DFT results

With r2SCAN, we obtain for AlB2-type YB₂ a 300 K volume of 12.28 Å³ per atom, a theoretical density at a temperature of 300 K of 4.98 g/cm³, a static bulk modulus B0 of 167 GPa, a bulk modulus at 0 K of 163 GPa, a bulk modulus at 300 K of 161 GPa and a Cp at 300 K of 55.5 J/(mol K). When YB2 (P6/mmm) is measured, the volume is 11.98 Å³/atom (diffraction) and the density is 5.07 g/cm³ (AlB2 type, calculated from lattice constants, X-ray density).